Calculations on IrPS (space group Pca21) with r2SCAN yield a C11 of 455 GPa, a C12 of 75.4 GPa, a C13 of 77.8 GPa, a C22 of 438 GPa, a C23 of 76.0 GPa and a C33 of 463 GPa.
Calculations on ScCsP₂Se₂S₅ (space group C2) with r²SCAN+rVV10 yield an electric field gradient (EFG) Vzz at cesium nuclei of 6.51 ×10²¹ V/m², an EFG asymmetry (Cs) of 0.56, a Cs quadrupolar coupling constant CQ (absolute value) of 0.540 MHz, a highest Cs NQR frequency of 0.112 MHz, an electric field gradient (EFG) Vzz at scandium nuclei of -1.19 ×10²¹ V/m² and an EFG asymmetry (Sc) of 0.41.
With r²SCAN+rVV10, we obtain for MgAg₂SbSe₄ (space group I4̄) a mean Bader charge on silver atoms of 0.33 e, a mean Bader charge on magnesium atoms of 1.64 e, a mean Bader charge on antimony atoms of 1.05 e and a mean Bader charge on selenium atoms of -0.84 e.
With r2SCAN, we obtain for Cd4SeTe3 (space group P-4m2) a wavenumber of the lowest-lying optical phonon at the Brillouin zone centre (negative if imaginary) of 32.64 1/cm, an average κL at 300 K of 4.616 W/mK, a 300 K lattice thermal conductivity (LTC) transverse to the c axis of 4.685 W/mK, a c-axis lattice thermal conductivity at 300 K of 4.477 W/mK and an average lattice thermal conductivity of the isotopically pure crystal at 300 K of 4.682 W/mK.
With r²SCAN+rVV10, we obtain for an orthorhombic Ag₂SiO₃(001)/rhombohedral B(101̄1) stack a W_sep of 3.46 J/m2, a smallest cross-interface atomic separation of 1.41 angstrom and an interface dipole (ID) of -0.85 eV.
Calculations on W₂CrNaO₈ (space group P2/c) with r²SCAN+U yield a heat of formation of -2.28 eV per atom.
Calculations on Co₃LaSi₂ (space group Imma) with r2SCAN yield an unscreened free-carrier plasma energy ħω_p of 2.47 eV, a lowest bare plasma energy over all polarisations of 2.09 eV, a first (lowest) plasmon energy of 15.50 eV, a solar absorptivity of the opaque material of 47 %, a visible light transmittance of a 10 nm film of 28 % and a hyperbolic window width of 0.00 eV.
Calculations on Zr₂O (space group Pnnm) with r2SCAN yield a CIELAB lightness L* of 73, a redness (a*) of 1, a CIELAB yellow-blue coordinate b* of 2 and a colour coordinate C* (CIELAB) of 2.
Calculations on PtRu₇ (space group P6̄m2) with MACE-MPA-0 (machine-learned potential) (remark: without LO-TO splitting) yield a highest phonon wavenumber at q = 0 (without LO–TO splitting) of 223 1/cm.
With r²SCAN with spin–orbit coupling, we obtain for electrons in Nb2O3 (space group C2/c) (remark: The undoped crystal's own electrons and holes change the coefficient by 10 μV/K or more up to 10²¹ per cm³ at 300 K, up to 10²¹ at 600 K and up to 10²¹ at 900 K, and the second set's often at heavier doping and lower temperature too. Those values, of which some even have their sign reversed, hang on the overlap, and on giving electrons and holes the same relaxation time. r2SCAN can close a real gap. HSE06 gives these bands no gap) a maximum PF/τ at 600 K of 0.065 ×10¹⁰ W/(m K² s) and a maximum PF/τ at 900 K of 0.29 ×10¹⁰ W/(m K² s).
With r²SCAN+U, we obtain for VTi₂AlO₆ (space group P1) a bulk elastic modulus of 215 GPa.
With r²SCAN+rVV10, we obtain for a pyrite-type PdSb₂(100)/orthorhombic SrH₂(001) stack a smallest cross-interface atomic separation of 1.69 angstrom and an interface dipole (ID) of 1.75 eV.
Calculations on iridarsenite (IrAs2) (space group P21/c) (at 300 K) with r2SCAN yield a κ_lat of 30 W/mK, a monoisotopic lattice thermal conductivity of 30 W/mK, a κph with boundary scattering for 100 nm grains of 13 W/mK, a lattice thermal diffusivity of 14 mm²/s, an isochoric heat capacity per unit volume of 2.16 MJ/(m³ K) and a Cv-weighted anharmonic phonon linewidth as % of frequency of 0.22.
With HSE06, we obtain for SiTeS (space group C2/m) a heat of formation of -0.42 eV per atom.
With r²SCAN+rVV10 with HSE06 band edges, we obtain for a substitutional Pm impurity at the Cd site in chalcopyrite cadmium germanium diarsenide (growth conditions giving the lowest defect formation energy) a defect formation energy of the +1 charge state for EF at the valence band edge of 1.66 eV and a defect formation energy of the 0 charge state for EF at the valence band edge of 2.18 eV.
With r²SCAN+U, we obtain for CoBaO₂Cl (space group Cmcm) an electron occupation of the 3p subshell per chlorine atom of 5.8 and a band center ε_3p − E_VBM of occupied Cl states of -1.82 eV.
With HSE06, we obtain for CuBiO₂ (space group C2/m) a high-frequency relative permittivity of 5.09, a refractive index of 2.26, an optical birefringence of 0.242, a R (below Eg) of 0.149 and an electronic polarizability αe of 9.48 Å³ per formula unit.
Calculations on a Sr vacancy in Sr₃As₄ (space group Fdd2) (lattice site 8a (0 0 0), growth environment most favourable for its incorporation) with r²SCAN+rVV10 with HSE06 band edges yield a defect formation enthalpy with the Fermi energy at midgap of 1.99 eV.
Calculations on Al₄Ga₃Ba₂Ge (space group P4̄m2) (biaxial ε∥ = +3%, (001) plane) with r2SCAN yield a mean atomic volume of 23.7 Å³/atom.
Calculations on Sr3Ni3Cu (space group Cmcm) with r2SCAN yield a g(EF) of 0.64 per eV per atom.
With r2SCAN, we obtain for MgCaN (space group C2/m) a net magnetic moment μ of 0.03 μB/atom.
Calculations on Ti3Ru2Pd (space group P4/mmm) with r2SCAN yield a bulk elastic modulus of 203 GPa.
With r2SCAN, we obtain for omega-zirconium a bulk elastic modulus of 97 GPa. As measured, it has a bulk modulus of 104 GPa (ultrasonic interferometry at 6.9-10.9 GPa).
Calculations on electrons in Rb2C6O4Br2·2H2O (space group P21/c) with r²SCAN with spin–orbit coupling (remark: The undoped crystal's own electrons and holes change the coefficient by 10 μV/K or more up to 10¹⁸ per cm³ at 900 K, and the second set's often at heavier doping and lower temperature too. Those values hang on the gap, and on giving electrons and holes the same relaxation time. r2SCAN usually makes a gap too narrow. HSE06 gives these bands a gap of 2.29 eV; The electrons are so heavy that they may hop rather than move in bands, which the calculation assumes) yield a maximum PF/τ at 300 K of 4.7 ×10¹⁰ W/(m K² s), a maximum PF/τ at 600 K of 5.5 ×10¹⁰ W/(m K² s) and a maximum PF/τ at 900 K of 5.0 ×10¹⁰ W/(m K² s).
With HSE06, we obtain for scheelite-type yttrium vanadate a theoretical E_gap of 4.40 eV. Experiment gives YVO4 (I41/amd) an optical gap of 4.0 eV (absorption edge, approximate).
Calculations on C₁₂H₁₀CdN₆O₃ (space group P1̄) with r²SCAN+rVV10 shifted to the HSE06 gap yield a direct optical absorption onset E_onset at 1 μm⁻¹ of 4.12 eV, a theoretical blueshift of the absorption onset from the bandgap of 0.09 eV, a direct optical absorption onset E_onset at 10 μm⁻¹ of 4.12 eV, a direct-transition absorption coefficient α(589 nm) of 0.00 per μm and a η_max of an ideal 0.5 μm thick solar cell (direct transitions only) of 0.0 %.
With r²SCAN+rVV10 shifted to the HSE06 gap, we obtain for C₁₂H₂₃PSe (space group P1̄) a refractive index at 589 nm for light polarized at 15° to b of 1.70, a refractive index at 589 nm at 41° to the c axis of 1.72 and a refractive index at 589 nm nearly normal to the bc plane of 1.81.
With PBEsol+DMFT, we obtain for copper(II) metasilicate (CuSiO₃) (space group Pmma) (biaxial ε∥ = -2.4%, (001) plane) (remark: not the ground state) a largest persistent d-electron local moment in the paramagnet of 0.853 μB and a largest instantaneous d-shell magnetic moment of 0.934 μB.
Calculations on IrRhSc₄ (space group C2/c) with r2SCAN yield a Sc 3d partial density of states at the Fermi level per eV per Sc atom of 0.94, a Rh 4d partial density of states at the Fermi level per eV per Rh atom of 0.14 and an Ir 5d partial density of states at the Fermi level per eV per Ir atom of 0.20.
With r²SCAN, for the best-conducting or the mean polarisation, we obtain for Sr2La3C10 (space group I4/mmm) a lowest plasmon excitation energy (polarization-averaged or polarized along the best-conducting direction) of 2.04 eV.
With r2SCAN, we obtain for Zn₅RhHf₆ (space group Immm) an electron occupation of the 5d subshell per hafnium atom of 3.4, a centroid of the occupied Hf 5d PDOS (EF = 0) of -2.37 eV, an electron occupation of the 4d subshell per rhodium atom of 8.2, a centroid of the occupied Rh 4d PDOS (EF = 0) of -3.46 eV, an electron occupation of the 3d subshell per zinc atom of 9.9 and a centroid of the occupied Zn 3d PDOS (EF = 0) of -7.71 eV.
With r2SCAN, we obtain for Ti4Co3 (space group R-3) an electric field gradient (EFG) Vzz at cobalt nuclei of -1.83 ×10²¹ V/m², an EFG asymmetry (Co) of 0.26, a Co quadrupolar coupling constant CQ (absolute value) of 18.6 MHz and a highest Co NQR frequency of 3.96 MHz.